Simulation summary

- rock-salt ScN in #225: DFT-PBEsol bulk modulus 214 GPa [experimental value: bulk modulus = 221 GPa (powder, synchrotron XRD in a diamond anvil cell to 53.9 GPa)]
- MoReS2TeSe in Pm, 1 + 1 superlattice: LDA (VWN) density of states within about 0.4 eV of the Fermi level 0.422 states/eV per atom
- AlO(OH) in #186: r²SCAN+D4 volume 7.8 Å³ per atom [experimental value: AlO(OH) (Pnma): volume = 7.37 Å³/atom (diffraction)]
- ordered KSn₀.₅Ge₀.₅F₃ in #146: rev-vdW-DF2 volume 19.2 Å³ per atom
- CaNiBN in #129: r²SCAN+rVV10 least plasma energy over polarisations 0.89 eV
- Zr₂CB in #164: DFT-PBEsol resistivity times mean free path, ρλ (mean over directions) 11.69 10⁻¹⁶ Ω m², resistivity times mean free path, ρλ (in the basal plane) 15.90 10⁻¹⁶ Ω m², resistivity times mean free path, ρλ (along c) 7.639 10⁻¹⁶ Ω m², Poisson's ratio (Hill average) 0.262, longitudinal speed of sound in a polycrystal 7.440 km/s, transverse speed of sound in a polycrystal 4.228 km/s
- Ta3AlC in Pm-3m: rev-vdW-DF2 (remark: without LO-TO splitting) top optical phonon 699 cm⁻¹
- BaZnO₂ in #152: GW (G₀W₀@r²SCAN) calculated band gap 4.39 eV
- LiLuSe₂ in #166: DFT-HSE06 energy of formation -1.86 eV per atom
- wurtzite ZnS in #186, -1% uniaxial strain along [0001]: PET-OMat-S (machine-learned potential) lowest optical phonon at the zone centre (negative if imaginary) 75.34 cm⁻¹
- Pb2ZrTiO6 in P4mm, -3% uniaxial strain along [001], other dimensions held: DFT-PBE (remark: doubtful) static permittivity 114.1 [experimental value: PbZr0.5Ti0.5O3 (tetragonal perovskite, mainly c-axis oriented, slight rhombohedral content, P4mm): static permittivity = 250 (film, along c, 300 K, LCR meter)]
- C15 CaAl2 in Fd-3m: PET-OMAD-S (machine-learned potential) (remark: without LO-TO splitting) top optical phonon 348 cm⁻¹
- CsLuO₂ in #146: DFT-r2SCAN density 5.53 g/cm³, cohesive energy 5.46 eV/atom [experimental value: CsLuO2 (phase not stated): density = 7.8 g/cm³]
- Tl₃AsS₃ in #160: r²SCAN with spin-orbit coupling spin splitting at the valence edge in r2SCAN 0.000 meV, Rashba coefficient of the valence edge in r2SCAN 0.03 eV Å, spin splitting at the conduction edge in r2SCAN 5 meV, Rashba coefficient of the conduction edge in r2SCAN 0.21 eV Å, share of the conduction edge's spins on one axis in r2SCAN 50 %
- Al₂BP₃ in #156, -1.6% biaxial strain in the (0001) plane: PET-OMat-S (machine-learned potential) mean lattice thermal conductivity at 300 K 35.73 W/(m K), lattice thermal conductivity across the c axis at 300 K 36.08 W/(m K), lattice thermal conductivity along the c axis at 300 K 35.03 W/(m K), mean lattice thermal conductivity at 300 K with a single isotope of each element 35.89 W/(m K)
- TiTaN₂ in #187: DFT-PBEsol elastic constant C13 162.1 GPa, elastic constant C33 657.4 GPa, elastic constant C44 130.9 GPa, Drude plasma energy (mean over directions) 4.490 eV, Drude plasma energy (in the basal plane) 3.515 eV, Drude plasma energy (along c) 5.981 eV